crystal	space group	case	theory	remark	result	experiment
MoO3-II	P21/m	interstitial H	r2SCAN+rVV10 with HSE06 band edges	further charges may be stable	zero phonon line (hole capture at charge 0) 2.30 eV; relaxation energy (hole capture at charge 0) 0.48 eV; emission peak if radiative (hole capture at charge 0) 1.82 eV; emission width at 300 K (hole capture at charge 0) 0.49 eV	-
W$_6$PCl$_{17}$	C2	temperature: 300 K	r2SCAN+U+rVV10	-	frequency below which heat is carried in 100 nm grains (50%) 23 cm-1; frequency below which heat is carried in 100 nm grains (90%) 56 cm-1	-
Fe$_2$RaSe$_4$	I4/m	temperature: 600 K	r2SCAN+rVV10	-	lattice thermal conductivity (a) 0.41 W/(m K); lattice thermal conductivity (b) 0.41 W/(m K); lattice thermal conductivity (c) 1.2 W/(m K)	-
HgNa$_4$Se$_3$	Cc	-	r2SCAN+rVV10	-	formation energy -0.97 eV per atom	-
Zn$_4$Pd$_{13}$La$_6$	Im-3m	-	r2SCAN	-	quadrupole coupling size (Zn) 24.6 MHz; highest NQR line (Zn) 7.37 MHz	-
NaCs$_5$Cl$_6$	C2/m	-	r2SCAN+rVV10	-	distance to the next valence band 0.00 eV	-
Ta$_2$AlO$_6$	P4$_2$/mnm	(1 0 0) surface plane, outermost layer O, subsurface 2 O, from the bulk band edges	HSE06	-	surface ionization energy 5.13 eV	-
Au$_5$Sr$_6$Sb	Immm	-	r2SCAN	-	field gradient Vzz (Sb) -2.43 ×10²¹ V/m²; field gradient's asymmetry (Sb) 0.19; quadrupole coupling size (Sb) 31.9 MHz; highest NQR line (Sb) 9.51 MHz	-
FeCuTeO$_6$	P4$_2$nm	-	r2SCAN+U	-	sizes of spin moments (with spin-orbit coupling, Cu) 1.00 μB; sizes of spin moments (with spin-orbit coupling, Fe) 3.94 μB; net spin moment (with spin-orbit coupling) 3.00 μB per formula unit	-
NbCrBa$_2$O$_6$	Fm-3m	-	r2SCAN+U	-	elastic constant (C11) 309 GPa; elastic constant (C12) 101 GPa; elastic constant (C44) 114 GPa	-
RuCo$_4$Mn$_5$	P4/mmm	-	r2SCAN	-	unscreened plasma energy of free electrons 3.94 eV; least unscreened plasma energy over polarisations 3.47 eV; lowest plasmon 9.46 eV; sunlight absorbed by an opaque piece 41 %; daylight through a 10 nm film 21 %; width of hyperbolic range 0.00 eV	-
NbAgO$_3$	I4$_1$	-	G₀W₀@r2SCAN (with r2SCAN's spin-orbit coupling added)	-	calculated least direct gap by G0W0 with spin-orbit coupling 3.83 eV; calculated excess of the least direct gap over the band gap by G0W0 with spin-orbit coupling 0.40 eV	-
Bi$_3$O$_2$Se$_3$	I4/mmm	-	r2SCAN+rVV10	-	formation energy -0.80 eV per atom	-
Tb$_2$O$_2$Te(101)/Si(111) heterojunction	-	-	r2SCAN+rVV10 with HSE06 band edges	4f levels left out	valence offset (film less substrate) -0.0750 eV; conduction offset (film less substrate) 0.574 eV	-
1L α-In$_2$Se$_3$ (octahedral In down)/Ta(110) interface	-	-	r2SCAN+rVV10	the sheet didn't stay whole	unrelaxed work of separation 6.17 J/m²; spacing 1.93 Å; work function of the contact 4.98 eV; change of vacuum level on adding the sheet -0.223 eV	-
Al$_3$Ba$_2$O$_6$F	P-1	-	r2SCAN	-	mean electron effective mass 0.47 electron masses	-
C13H9Cl2NO3S	P-1	-	r2SCAN+rVV10	-	volume 11.2 Å³ per atom	-
WAl$_2$N$_3$	P3m1	-	r2SCAN	-	width of the hyperbolic range of photon energy 0.15 eV; chroma C* 6; lightness L* 58; redness a* 0.00; yellowness b* -6; least plasma energy over polarisations 0.04 eV	-
Sn3Ge2Si7	Cm	-	MS-PBEl	-	density of states within about 0.4 eV of the Fermi level 0.094 states/eV per atom	-
SrMg$_2$Bi$_2$(0001) on SnS$_2$(0001)	-	-	r2SCAN+rVV10	-	work of separation 0.464 J/m²; shortest distance across 2.58 Å; interface dipole -1.20 eV	-
HfNbCrN3	C2/m	-	HSE12s	not the ground state; doubtful: it includes the strain energy of another functional's geometry	energy relative to the Imm2 order -33.94 meV/atom	-
B2 ScPt	Pm-3m	-	vdW-DF2	-	formation energy -1.33 eV per atom	formation enthalpy -209.6 kJ/mol
Au$_3$Ag$_2$La$_4$	C2/m	-	r2SCAN	-	interband ε2 (3 eV) 6.7; interband ε2 (5 eV) 6.6	-
CaRb$_6$Cl$_8$	R-3	-	r2SCAN+rVV10	-	electron mass (in the ab plane) 0.50 m_e; electron mass (along c) 0.46 m_e	-
KErTe$_2$(10-14) on tetragonal GeO$_2$(100)	-	-	r2SCAN+rVV10	-	work of separation 0.77 J/m²; shortest distance across 2.21 Å; interface dipole -1.53 eV	-
P21/c TaON(100) on Fdd2 Ag2O3(010)	-	-	r2SCAN+rVV10	-	work of separation 1.61 J/m²; shortest distance across 1.91 Å; interface dipole 0.728 eV	-
a-Hf$_{0.52}$Si$_{0.32}$La$_{0.16}$O$_{1.92}$	-	-	r2SCAN+rVV10	a learned potential made the glass	Cahill-Pohl minimum thermal conductivity at 300 K 0.85 W/(m K); Cahill-Pohl minimum thermal conductivity at high temperature 0.93 W/(m K); longitudinal speed of sound 4.54 km/s; transverse speed of sound 2.43 km/s	-
Ti2Ta5Nb	I4/mmm	-	PBEsol	-	elastic constant C33 246.7 GPa; elastic constant C44 59.16 GPa; Poisson's ratio (Hill average) 0.360; longitudinal speed of sound in a polycrystal 4.401 km/s; transverse speed of sound in a polycrystal 2.056 km/s; elastic Debye temperature 266.6 K	-
Ir$_6$YB$_5$	C2/m	-	r2SCAN	-	elastic constant (C11) 323 GPa; elastic constant (C12) 183 GPa; elastic constant (C13) 196 GPa; elastic constant (C22) 410 GPa; elastic constant (C23) 108 GPa; elastic constant (C33) 462 GPa	-
InSb0.625As0.375/Mg0.9375Cd0.0625Te on InSb0.625As0.375(110)	-	-	HSE06+SOC	a layer has next to no gap	hole barrier from the first layer into the second 1.244 eV; calculated first layer's gap -0.033 eV; calculated second layer's gap 2.836 eV	-
ScZrAg2	P4mm	-	r2SCAN	-	resistivity times mean free path along worst axis 15.9 ×10⁻¹⁶ Ω m²	-
Mo$_2$Co$_4$ZrTa	P-4m2	-	PBEsol	-	volume 13.4 Å³ per atom	-